1. LaAg2In3 (space group #12): r²SCAN volume 24.3 Å³/atom
2. La3In4Ge2 (space group #12), -1.5% (001) biaxial strain: GGA-PBEsol volume 25.9 Å³/atom
3. NaZnO (space group #12): r²SCAN volume 17.5 Å³/atom
4. RbNdTe4 (space group #125): r²SCAN+rVV10 volume 36.3 Å³/atom [experimental value: volume 36.10 Å³/atom (diffraction)]
5. Cd3SeTe2 (space group #119): PBEsol+D3 volume 30.9 Å³/atom
6. Ga2GeTe (space group I-42d): r²SCAN+D3(BJ) volume 26.1 Å³/atom
7. Ni8BP2 (space group C2/m): r²SCAN volume 10.1 Å³/atom
8. SrAu6Ge2 (space group #123): r²SCAN volume 19.8 Å³/atom
9. CaFeIn (space group #74): r²SCAN volume 23.2 Å³/atom
10. NbGaN2 (space group P3m1): HSE volume 12.4 Å³/atom
11. MgTi4Ni5 (space group #123): r²SCAN volume 13.6 Å³/atom
12. C4H10N4S2 (space group #2), P = 4 GPa: r²SCAN+D3(BJ) volume 8.2 Å³/atom